Calculated properties

Task: estimate the a switching path (energies and Berry phases in r2SCAN) result for NaAcGeS$_{4}$ [P2$_{1}$, No. 4].
Answer: ideal polarisation reversal field 42.5 MV/cm

Q: What does PBEsol give for TiPd$_{2}$ [I4/mmm, No. 139]?
A: The average volume per atom is 14.9 Å³/atom.

Task: estimate the PBEsol result for NaZnAs [P4/nmm, No. 129] ((001) biaxial strain, ε = -0.75%).
Answer: average volume per atom 19.7 Å³/atom

Q: What does r2SCAN give for FrUTaO6 [P21] (temperature: 300)?
A: The c-axis κ$_{lat}$ at 300 K from first-principles Boltzmann transport (r²SCAN) is 1.41 W/m-K.

Task: estimate the HSE06 result for InGaAl2N4 [Pm].
Answer: average volume per atom 11.8 Å³/atom

Task: estimate the r2SCAN+rVV10 result for TlVTeO$_{5}$ [Cc, No. 9].
Answer: formation enthalpy -1.73 eV/atom

Q: What does r2SCAN+U give for NaV2O4 [P21/m] (remark: the magnetic order is undecided)?
A: The magnetic moment is 0.43 μ_B/atom.

Q: What does PET-OMat-S (machine-learned potential) give for TaRuN [P4/nmm, No. 129]?
A: The lowest ω$_{opt}$(Γ) (< 0 if imaginary) is 70.20 cm⁻¹.

Task: estimate the PET-OMat-S+D3(BJ) (machine-learned potential) result for InAl2P2As [I-4m2].
Answer: Hill-averaged shear modulus G$_{H}$ 37.40 GPa, Young's modulus E in the Hill approximation 96.31 GPa, elastic modulus C$_{11}$ 134.0 GPa, elastic modulus C$_{12}$ 33.79 GPa, elastic modulus C$_{13}$ 59.22 GPa and elastic modulus C$_{33}$ 107.1 GPa

Task: estimate the PET-OMat-S (machine-learned potential) result for Ca3GeAs [Pm-3m] (remark: without LO-TO splitting).
Answer: highest Γ-point phonon frequency 302 cm⁻¹

Q: What does r2SCAN+rVV10 give for KOH·4H$_{2}$O [I4$_{1}$md, No. 109] (NSP calculation)?
A: The formation enthalpy is -1.16 eV/atom.

Q: What does r2SCAN+rVV10 give for Rb$_{2}$SnCl$_{6}$ [Fm$\bar{3}$m, No. 225]?
A: The average volume per atom is 27.9 Å³/atom.
In experiments on Rb2SnCl6 (Fm-3m), the volume is 28.94 Å³/atom (diffraction).

Task: estimate the r2SCAN result for SrMg$_{5}$N$_{4}$ [P$\bar{3}$m1, No. 164].
Answer: theoretical density 3.43 g/cm³, formation energy ΔE$_{cp}$ relative to the most competing phases 82 meV atom⁻¹ and atomisation energy per atom 3.77 eV/atom

Q: What does r2SCAN+rVV10 give for NiHf2Te2 [I4/mmm]?
A: The theoretical density is 9.93 g/cm³, the atomisation energy per atom is 5.20 eV/atom and the density of states at the Fermi level is 0.552 per eV per atom.

Q: What does r2SCAN give for rynersonite (CaTa$_{2}$O$_{6}$)?
A: The magnetic moment is 0.00 μ_B/atom.

Task: estimate the r2SCAN result for Rb$_{2}$Na$_{5}$CaH$_{4}$ [P4/mmm, No. 123].
Answer: ρ$_{ph}$(300 K) along the best-conducting direction (r2SCAN) 11.19 μΩ·cm, maximum-to-minimum directional resistivity ratio from the r²SCAN functional 191.36, r2SCAN electron-phonon resistivity at 77 K in the Ziman approximation 3.13 μΩ·cm, temperature coefficient of the phonon-limited resistivity at 300 K in r2SCAN 0.375 % per K, r2SCAN Drude scattering time τ at 300 K 25.9 fs and intraband plasma energy at the r2SCAN level 3.36 eV

Task: estimate the PBE result for NiSi$_{2}$ [Fm$\bar{3}$m, No. 225] (uniaxially strained by -0.75% along [001]).
Answer: DOS within ~0.2 eV of E$_{F}$ 0.298 states/eV per atom, average Fermi velocity 6.877 10⁵ m/s, Drude plasma energy ħω_p averaged over directions 5.635 eV, basal-plane Drude plasma energy ħω_p 5.658 eV, intraband plasma frequency ω$_{p}$ (E ∥ c) 5.590 eV and ρ$_{0λ}$ averaged over transport directions 12.62 10⁻¹⁶ Ω m²
As measured, unstrained NiSi2 (Fm-3m) has a plasma energy of 4.6 eV (Drude fit to optical constants). As measured, unstrained NiSi2 (Fm-3m) has a plasma energy of 4.6 eV.

Task: estimate the r2SCAN result for NaPdSi [P4/nmm, No. 129].
Answer: average volume per atom 20.0 Å³/atom

Task: estimate the r2SCAN result for Cu [Fm-3m].
Answer: λ 0.125 and electronic MFP λ$_{e}$ (T = 300 K) 39.87 nm
Experiment gives Cu (Fm-3m) an electron–phonon coupling constant of 0.08 (femtosecond pump-probe reflectivity).

Task: estimate the PBEsol result for TiNb$_{2}$ [P$\bar{3}$m1, No. 164].
Answer: phonon-limited basal-plane resistivity at 300 K 63.52 μΩ·cm, ρ$_{ph}$(300 K) along c 37.94 μΩ·cm, λ 1.297 and electronic MFP λ$_{e}$ (T = 300 K) 1.705 nm

Q: What does RPBE give for PbF2 [Fm-3m]?
A: The calculated bandgap energy is 4.45 eV.
Experimentally, it has a band gap of 5.0 eV (cubic).

Q: What does HSE06@PBE give for TaNbO$_{5}$(010) surface [P2$_{1}$/m, No. 11] (9.6 Å thin film)?
A: The calculated bandgap energy is 4.08 eV.

Task: estimate the r2SCAN+rVV10 result for TlLuSe2 [R-3m].
Answer: theoretical density 8.14 g/cm³, formation energy ΔE$_{cp}$ relative to the most competing phases -72 meV atom⁻¹ and atomisation energy per atom 4.63 eV/atom

Q: What does r2SCAN give for NaSi$_{2}$N$_{3}$ [Cmc2$_{1}$, No. 36]?
A: The high-frequency dielectric constant is 3.90, the wavenumber of the softest optical phonon is 203 cm⁻¹, the ω$_{max}$(Γ) with LO–TO splitting is 1262 cm⁻¹ and the Pekar factor 1/ε$_{∞}$ − 1/ε_0 is 0.132.

Task: estimate the PBEsol+DMFT at 600 K, paramagnetic result for Rb$_{7}$Ni$_{2}$F$_{11}$ [I4/mmm, No. 139] (double counting: following, kelvin: 600).
Answer: energy gap from paramagnetic DMFT 7.4 eV, maximum persistent local moment μ$_{loc}$ (one Cartesian component, paramagnetic DMFT) 1.9 Bohr magnetons and max. local √⟨m_z²⟩ (DMFT) 1.95 Bohr magnetons

Task: estimate the r2SCAN+rVV10 result for WOCl3 [P42/n].
Answer: calculated bandgap energy 0.71 eV

Q: What does PBE give for Na$_{3}$YF$_{6}$ [P2$_{1}$/c, No. 14]?
A: The average volume per atom is 15.0 Å³/atom.

Q: What does r2SCAN+rVV10 give for ScAlC [Cmcm, No. 63]?
A: The magnetic moment is 0.00 μ_B/atom.

Task: estimate the r2SCAN+rVV10 result for WSe2 [C2/m].
Answer: calculated bandgap energy 0.00 eV
Measurements on WSe2 (P63/mmc) find a band gap of 1.2 eV (n-type).

Q: What does r2SCAN give for delta-HfN?
A: The average volume per atom is 11.6 Å³/atom.
Experimentally, HfN (Fm-3m) has a volume of 11.53 Å³/atom (diffraction).

Task: estimate the PET-OMAD-S (machine-learned potential) result for YCu$_{2}$In [Fm$\bar{3}$m, No. 225] (using the YAg$_{2}$In cell parameters).
Answer: lowest ω$_{opt}$(Γ) (< 0 if imaginary) 68.36 cm⁻¹

Task: estimate the HSE06 result for Sr2TiO3(TeO3) [R3].
Answer: calculated direct band gap 4.16 eV